Simulation summary

| Compound | Symmetry | Method | Electronic heat capacity coefficient γ [mJ/(mol K²)] | experimental value |
|---|---|---|---|---|
| Zr2Co | I4/mcm | PBEsol+DMFT | 8.979 | Sommerfeld coefficient 27.99 mJ/(mol K²) (at a low temperature, by calorimetry) |